crystal	space group	case	functional	remark	result	experimental value
scandium carbodiimide	R-3c	-	r2SCAN meta-GGA	-	ε∞ (r2SCAN) 4.35	-
hexagonal Mg (0001)/bcc Nb (111), lattice match 4	-	-	r²SCAN+rVV10	-	work per unit area to separate the interface into two free surfaces 2.40 J m⁻²; minimum distance across the interface d_min 2.87 Å; Φ(film) − Φ(substrate) -0.0839 eV	-
(1 0 0) RuIr2Te6 surface	C2/m	-	r2SCAN meta-GGA	-	vacuum work function 4.9 eV	-
HoNiAl2	Cmcm	-	r2SCAN meta-GGA	-	C44 70.5 GPa; C55 108 GPa; C66 58.9 GPa	-
W3MoS4Te4	P3m1	(0001)-plane biaxial strain: -3%, cell clamped out of plane	PET-OMAD-S+D3(BJ) (machine-learned potential)	-	total energy per atom referenced to zero strain 28.54 meV/atom; mean in-plane normal stress in the tension-positive convention -8.303 GPa	-
Y6AgZn5	Cmmm	-	r2SCAN meta-GGA	-	unscreened Drude plasma frequency ħω_p 3.46 eV; minimum unscreened plasma energy over polarizations 3.16 eV; lowest volume plasmon energy Ep 12.50 eV; total solar absorptance of an opaque surface 47 %; T_vis of a 10 nm film 30 %; width of the energy range where the principal components of Re ε differ in sign 0.00 eV	-
Ca6N2Te3	I4/mmm	-	r²SCAN+SOC	-	spin splitting ΔEVB 0.00 meV; linear-in-k valence-band spin-splitting parameter 0.00 eV Å; conduction band spin-splitting energy 0.00 meV; spin-splitting coefficient α for conduction electrons 0.00 eV Å	-
Ca4P6N12S	I-43m	conduction electrons	HSE06+SOC	-	maximum PF/τ at 300 K with a Seebeck coefficient of at least 100 μV/K in magnitude 3.1 ×10¹⁰ W/(m K² s)	-
FeCo2Pt	P4/mmm	-	DFT (PBEsol)	-	longitudinal sound speed in the polycrystalline material 5.410 km/s; transverse sound velocity vt of the polycrystalline aggregate 2.957 km/s; ΘD (elastic) 429.4 K	-
FeB-type TiSi	Pnma	electrons	HSE06+SOC	-	maximum PF/τ at 300 K 6.9 ×10¹⁰ W/(m K² s); maximum PF/τ at 600 K 18 ×10¹⁰ W/(m K² s); maximum PF/τ at 900 K 21 ×10¹⁰ W/(m K² s)	-
α-aluminium trifluoride	-	chlorine-for-fluorine substitution	r²SCAN with HSE06 band edges	-	(+1/+2) CTL above the VBM 0.83 eV; (+1/+2) CTL below the CBM 9.68 eV; (0/+1) CTL above the VBM 2.44 eV; (0/+1) CTL below the CBM 8.07 eV	-
Sc4O4S3	Amm2	-	r2SCAN meta-GGA	-	mean Bader atomic volume of scandium 9.1 Å3; mean Bader atomic volume of oxygen 12.3 Å3; mean Bader atomic volume of sulfur 23.3 Å3	-
(1 0 0) Y2Ag3BiS6 surface	C2/m	YAgS2-terminated, with YAgS2 beneath, from the bulk band edges	r2SCAN meta-GGA	-	surface IP 4.9 eV	-
shandite-type Pd3Tl2S2	-	-	HSE06 hybrid DFT	-	compression modulus 58 GPa	-
SrScAlTiO6	Pc	-	r2SCAN meta-GGA	-	V/N 11 Å3/atom	-
SrGa2As2	P2/m	carbon-for-arsenic substitution, Wyckoff position 2n (0.24, 0.5, 0.02)	r²SCAN with HSE06 band edges	-	(-1/0) CTL above the VBM 0.01 eV; (-1/0) CTL below the CBM 0.81 eV	-
RhPt3	P4/mmm	-	r2SCAN meta-GGA	-	DOS at the Fermi level (SOC included) 1.22 per eV per atom; spin-orbit-corrected cohesive energy E_coh 5.20 eV per atom	-
europic fluoride	Pnma	-	HSE06+D3	-	lattice constant a 6.605 Å; lattice parameter b 6.987 Å; lattice constant c 4.362 Å	a = 6.623, b = 7.018, c = 4.396 Å (293 K, X-ray diffraction, on the paper's own axes)
Zn4MnSe5	Cm	-	r2SCAN meta-GGA	-	average on-site force constant of Zn 97 N/m; average on-site force constant of Mn 107 N/m; average on-site force constant of Se 134 N/m	-
K5Tl3O	Cmcm	-	r²SCAN shifted to the HSE06 gap	-	calculated offset of the absorption onset above the band gap 0.40 eV; photon energy at which the direct absorption coefficient reaches 10 μm⁻¹ 1.06 eV; absorption coefficient at 589 nm from direct transitions 66 per μm; η_max of an ideal 0.5 μm thick solar cell (direct transitions only) 4.5 %	-
Ag2In2SeS3	C2	-	r²SCAN+rVV10	-	effective mass of holes at 22° to the bc-plane normal 0.39 mₑ; hole effective mass along the b axis 1.0 mₑ; effective mass of holes at 22° to the c-axis 1.1 mₑ	-
N38H32Si30 glass (density 2.522 g/cm³)	-	-	r²SCAN+rVV10	a learned potential made the glass; this method failed its lab check; its conductivities tend to be low	Allen–Feldman κ at 600 K 1.28 W/m·K	-
Cu2C2N2SeS	Cm	-	HSE06 hybrid DFT	-	V/N 19 Å3/atom	-
Sr2Au4In3Sn	P-4m2	-	r2SCAN meta-GGA	-	density 9.43 g/cm³	-
ScZrAu	Pnma	-	r2SCAN meta-GGA	-	V/N 21 Å3/atom	-
AgCuGa2Te2Se2	C2	silicon-for-gallium substitution, at (0, 0.51, 0), Wyckoff 2a	r²SCAN+rVV10 with HSE06 band edges	-	(0/+1) CTL above the VBM 1.18 eV; (0/+1) CTL below the CBM 0.01 eV	-
MgNi2O3(O2)	Cmcm	(0 0 1)-oriented surface, O-terminated, with Ni beneath	r2SCAN meta-GGA	-	surface relaxation Δz of the outer O atoms (relative to the slab center, outward positive) -0.04 Å	-
Ba2BiCoO6	I4/mmm	-	r²SCAN+U	-	occupation n_3d per Co atom 6.8; occupied Co 3d band center relative to the valence band maximum -5.14 eV; occupation n_2p per O atom 5.2; occupied O 2p band center relative to the valence band maximum -2.30 eV	-
Ba2Sn3Ge2	C2/m	-	r2SCAN meta-GGA	-	unscreened Drude plasma frequency ħω_p 2.98 eV; minimum unscreened plasma energy over polarizations 1.55 eV; lowest volume plasmon energy Ep 11.35 eV; total solar absorptance of an opaque surface 49 %; T_vis of a 10 nm film 25 %; width of the energy range where the principal components of Re ε differ in sign 0.00 eV	-
LaZnGeBr	R-3m	-	r²SCAN+rVV10	-	ΔE(VB1–VB2) 0.00 eV	-
TiCN2	P2/c	-	r2SCAN meta-GGA	-	maximum local magnetic moment 0.70 μB; magnetic polarization J 0.00 T; absolute value of the spin polarization at EF 0.00 %; min(E_non-FM) − EFM -11 meV per magnetic atom	-
GdCl3·6H2O	P2/c	-	r²SCAN+rVV10	-	V/N 11 Å3/atom	-